{"formula": "HgF₂", "sg": "Cmce", "xc": "DFT-r2SCAN", "volume [Å³ per atom]": 15, "experimental value": "HgF2 (Fm-3m): volume = 14.17 Å³/atom (diffraction)"}